First-principles data

Formula  Space group  Case  Functional  Remark  Result  observed
Ti₄IrAg(100)  P4/mmm, #123  terminated by a half layer of Ti₂Ag over Ti₂Ir  r2SCAN meta-GGA  -  tensile surface stress τ averaged over in-plane directions 2.7 N/m  -
orthorhombic SrPbO3  Pnma  on the r2SCAN structure  LC-ωPBE  -  computed bandgap energy 5.8 eV  band gap = 1.76 eV (optical)
TaCo₅Al₄  P4/mmm, #123  -  MACE-MPA-0 (machine-learned potential)  without LO-TO splitting  highest phonon wavenumber at q = 0 (without LO–TO splitting) 373 cm-1  -
Tl2CrCl4  I4/mmm  -  HSE06 hybrid DFT  -  computed bandgap energy 0.6 eV  -
low-temperature 2H-barium manganite  -  T = 300 K  r²SCAN+U  -  lattice contribution to the thermal conductivity along a within one grain of size 100 nm 1.9 W m⁻¹ K⁻¹; lattice thermal conductivity along the b axis within a single 100 nm grain 1.9 W m⁻¹ K⁻¹; intragrain lattice thermal conductivity along c for a grain size of 100 nm 26 W m⁻¹ K⁻¹  -
Y₃C₂  R-3m, #166  -  r²SCAN+D3(BJ)  -  lowest ω_opt(Γ) (< 0 if imaginary) 78.44 cm-1  -
ordered Sn₃SbTe₀.₅Se₁.₅  P-1, #2  S_Se center (site 2 of 2), substitution level 1/9  r2SCAN meta-GGA  doubtful: the cells may differ in a second way, such as a distortion that only some of them made, so their differences needn't come from the stated change  ΔE_sub -0.1 eV  -
La3In4Ge  I4/mcm  Sn substituting for In, 1 in 16  r2SCAN meta-GGA  doubtful: the cells may differ in a second way, such as a distortion that only some of them made, so their differences needn't come from the stated change  density of states within about 0.4 eV of the Fermi energy 0.595 states/eV per atom  -
HfReSi  P-62m, #189  -  r2SCAN meta-GGA  -  density of states at the Fermi level 0.22 per eV per atom  -
CaPtGe2  Cmcm  -  r2SCAN meta-GGA  -  (ρλ)_max (worst transport axis) 34.2 ×10⁻¹⁶ Ω m²  -
HfRh3Zn2  P-3m1  -  r2SCAN meta-GGA  -  ωp 4.1 eV; ⟨v_F²⟩^(1/2) 0.55 ×10⁶ m/s; logarithmic moment ωln of the Eliashberg function 15 meV; coupling-weighted RMS phonon energy 18 meV; λ⟨ω²⟩ 44 meV²; median phonon energy weighted by α²F(ω)/ω 16 meV  -
LaO₂(010)  C2/m, #12  8.2 Å slab  HSE06 hybrid DFT  -  mean nearest-neighbor separation 2.012 Å; film thickness measured between the outermost atomic centers 6.076 Å; minimum atomic pair distance r_min 1.458 Å  -